Calculated properties

Task: estimate the MS1 result for a neutral Co vacancy (next to 2 Co and 10 Ir) in Ir5Co3 (Cmmm) (32-atom cell).
Answer: density of states N(E) averaged over approximately E_F ± 0.4 eV 1.107 states/eV per atom, spin polarisation near the Fermi level 10.29 %, net μ_spin per cell 21.57 μ_B and largest single-site spin moment (m_max) 1.908 μ_B

Q: What does PBEsol+DMFT give for Ti2W2C3 (C2/m)?
A: The computed energy band gap is 0.00 eV.

Task: estimate the r2SCAN meta-GGA result for CoSnF6 (I4/m) (spins ferromagnetic).
Answer: magnetic moment per atom 0.38 Bohr magnetons per atom

Task: estimate the DFT (PBEsol) result for B4Rh4Th (P42/nmc, tetragonal).
Answer: E_form -0.63 eV per atom

Q: What does r2SCAN meta-GGA give for ordered Ba0.75Sr0.25O (Cmmm, orthorhombic)?
A: The E_hull is 24 meV per atom, the cohesive energy is 5.20 eV per atom and the ρ_calc is 5.77 g/cc.

Task: estimate the r²SCAN+rVV10 result for AsCl4Hg3InS (P63mc, hexagonal).
Answer: Bader partial charge averaged over Hg sites 0.37 e, Bader partial charge averaged over In sites 1.67 e, Bader partial charge averaged over As sites 0.19 e, Bader partial charge averaged over S sites -0.49 e and Bader partial charge averaged over Cl sites -0.62 e

Q: What does r²SCAN+rVV10 give for As2BaF12 (P1, triclinic)?
A: The E_form is -2.77 eV per atom.

Task: estimate the HSE06 with spin–orbit coupling result for the interface of ZnSe with InxGa1−xP (x = 0.25), pseudomorphic on Ge(110).
Answer: VBO (ZnSe relative to In0.25Ga0.75P) -0.525 eV, computed energy gap of ZnSe 2.319 eV and computed energy gap of In0.25Ga0.75P 1.904 eV

Q: What does HSE06 with spin–orbit coupling give for electrons in BaThBr6 (Pmma)?
A: The thermopower at 300 K for a doping level of 1e+18 cm⁻³ is -545 uV/K, the thermopower at 300 K for a doping level of 1e+19 cm⁻³ is -348 uV/K and the thermopower at 300 K for a doping level of 1e+20 cm⁻³ is -167 uV/K.

Q: What does HSE06 with spin–orbit coupling give for holes in α-N5P3 (C2/c, monoclinic)?
A: The thermopower at 600 K for a doping level of 1e+18 cm⁻³ is 595 uV/K, the thermopower at 600 K for a doping level of 1e+19 cm⁻³ is 398 uV/K and the thermopower at 600 K for a doping level of 1e+20 cm⁻³ is 211 uV/K.

Q: What does r²SCAN shifted to the HSE06 gap give for Ag2AsCuS4 (I-4, tetragonal)?
A: The computed optical absorption onset relative to E_g is 0.01 eV, the direct absorption edge (α = 10 μm⁻¹) is 1.95 eV, the direct optical absorption coefficient α at λ = 589 nm is 17 per μm and the maximum theoretical PV efficiency for a 0.5-micrometer-thick absorber (direct absorption only) is 32.8 %.

Q: What does DFT (PBEsol) give for Al2GaLu2N5 (R-3m, rhombohedral)?
A: The frequency of the lowest Γ-point optical mode (negative values denote imaginary frequencies) is 58.51 cm^-1, the ε_∞ (isotropic average) is 8.017, the static refractive index n(0) averaged over directions is 2.831 and the n_e − n_o is -0.059.

Q: What does r2SCAN meta-GGA give for Ca3Ge4Rh4 (I-43m, cubic)?
A: The modulus of rigidity (G) is 41.2 GPa, the modulus of elasticity in tension is 110 GPa, the Poisson's ratio is 0.34, the ρ_calc is 6.32 g/cc, the bulk modulus is 112 GPa and the A^U is 0.04.

Task: estimate the r2SCAN meta-GGA result for Hf8MnCo2 (C2/m).
Answer: real part of the relative permittivity at 633 nm 8.1 and dielectric loss factor ε″ at 633 nm wavelength 27

Q: What does r²SCAN+rVV10 give for Pm-3m LaCd(100) on Fm-3m Au(100)?
A: The work per unit area to separate the interface into two free surfaces is 3.14 J/m^2, the shortest interatomic distance across the interface is 2.82 angstrom and the ΔΦ (LaCd relative to Au) is -2.28 eV.

Q: What does r2SCAN meta-GGA give for FeB-type BMn (Pnma, orthorhombic) (↑↓↑↓ spin order)?
A: The largest single-site spin moment (m_max) is 2.087 μ_B.

Task: estimate the r2SCAN meta-GGA result for Ca2GeRh4Sb3 (P-4m2, tetragonal).
Answer: 4d orbital population per Rh atom (occupied states) 8.6, rhodium 4d band centre (filled states only, Fermi level at zero) -2.75 eV, 4s orbital population per Ge atom (occupied states) 1.5, germanium 4s band centre (filled states only, Fermi level at zero) -8.95 eV, 4p orbital population per Ge atom (occupied states) 2.9 and germanium 4p band centre (filled states only, Fermi level at zero) -3.47 eV

Task: estimate the r2SCAN meta-GGA result for Ce2NiS4 (P21/m).
Answer: Ni atomic magnetic moment μ(Ni) -0.45 μ_B

Q: What does r2SCAN meta-GGA give for F6InRbZr (P-31c, trigonal)?
A: The 4d orbital population per Zr atom (occupied states) is 1.5, the DOS-weighted average of E − E_VBM over occupied Zr 4d states is -5.03 eV, the 2p orbital population per F atom (occupied states) is 5.6 and the DOS-weighted average of E − E_VBM over occupied F 2p states is -4.02 eV.

Task: estimate the r2SCAN meta-GGA result for Cu2Ga3Sr2 (C2/m, monoclinic).
Answer: hyperbolic spectral bandwidth Δ(ħω) 0.00 eV and average interband ε₂ between 800 and 2500 nm 31

Q: What does r2SCAN meta-GGA give for Pd2RhSb (P4/mmm)?
A: The CIELAB lightness is 82, the CIELAB red-green coordinate a* is 0.00, the colour coordinate b* is -2 and the CIELAB chroma C* is 2.

Task: estimate the r²SCAN with HSE06 band edges result for the interface between Nb3Pb and 6H-SiC (0001) (remark: this method failed its lab check).
Answer: φ_Bn 0.59 eV and φ_Bp 2.32 eV

Q: What does r2SCAN meta-GGA give for the Mo 3d core level of alpha-BMo (reference: molybdenum, in space group 229)?
A: The binding energy E_B (E_F = 0) is 228.12 eV, the chemical shift of the core level is 0.22 eV, the initial-state shift is 0.31 eV and the BE shift due to core-hole screening is -0.09 eV.

Q: What does r2SCAN meta-GGA give for F5ORb3Ru (I4mm, tetragonal)?
A: The in-plane (ab) hole effective mass is 15 mₑ.

Task: estimate the r2SCAN meta-GGA result for Si (Ia-3, cubic).
Answer: V/N 18.3 Å^3/atom
In the lab, Si (Ia-3) shows a volume of 18.26 Å³/atom (diffraction).

Q: What does r2SCAN meta-GGA give for AlLa2Mg3Pd2 (Cm, monoclinic)?
A: The elastic constant C46 is 4.6 GPa.

Q: What does r²SCAN+rVV10 give for Tm2Te5 (Cmcm)?
A: The interlayer sliding barrier is 4.05 meV Å⁻² and the interlayer slip barrier (harder-to-shear interface if there are two) is 4.05 meV Å⁻².

Task: estimate the r2SCAN meta-GGA result for Mg3Ir3Ga2 (Immm).
Answer: E_form -0.42 eV per atom

Task: estimate the r²SCAN+rVV10 with HSE06 band edges result for I4/m Ga2Te5 (101)/F-43m ScPdSb (110).
Answer: VBO (Ga2Te5 relative to ScPdSb) -1.09 eV and CBO (Ga2Te5 relative to ScPdSb) 0.00644 eV

Task: estimate the r2SCAN meta-GGA result for GaRhS3 (Pnma, orthorhombic).
Answer: Fröhlich coupling constant α for holes 0.660, E_b (hole polaron) 20 meV, hole polaron effective mass 1.5 mₑ and mean polar LO phonon energy 29 meV

Task: estimate the HSE06 hybrid DFT result for Sr(PF6)F (P-1).
Answer: computed energy band gap 9.16 eV

Q: What does r2SCAN meta-GGA give for Ru2Si2U (I4/mmm, tetragonal) (remark: not the ground state)?
A: The magnetic moment per atom is 0.00 Bohr magnetons per atom.